In the laboratory, YbNi2P2 (I4/mmm, 10 atoms per cell) shows a unit cell volume of 137 Å³.
In the laboratory, H10C2S2I2N4O (Pccn, Z = 4, 120 K, diffraction) shows a unit cell volume of 1114 Å³.
According to lab measurements, TaBr5 (C2/m, Z = 12, 293 K, diffraction) has a unit cell volume of 2263 Å³.
According to lab measurements, ZrRh3 (Cu3Au-type, Pm-3m, 4 atoms per cell, rhodium-rich limit of homogeneity range) has a unit cell volume of 58.73 Å³.
According to lab measurements, CsVPO5 (P212121, 32 atoms per cell, 296 K, diffraction) has a unit cell volume of 549.9 Å³.
According to lab measurements, NdSF (P4/nmm, 6 atoms per cell, diffraction) has a unit cell volume of 106.5 Å³.
In the laboratory, MgTe (P63mc, Z = 2) shows a unit cell volume of 132 Å³.
In the laboratory, CsCrI3 (α, P63/mmc, Z = 2, single crystal, X-ray diffraction) shows a unit cell volume of 393.7 Å³.
According to lab measurements, Nb5Si3 (α, Cr5B3 type, I4/mcm, Z = 4) has a unit cell volume of 513.3 Å³.
In the laboratory, PaC2 (tetragonal, I4/mmm, 6 atoms per cell) shows a unit cell volume of 79.63 Å³.
In the laboratory, Fe2As2H2PbO10 (C2/m, 34 atoms per cell, diffraction) shows a unit cell volume of 391.1 Å³.
In the laboratory, Tl3AsS3 (R3m, hexagonal axes, 21 atoms per cell, single crystal, single-crystal diffraction) shows a unit cell volume of 554.4 Å³.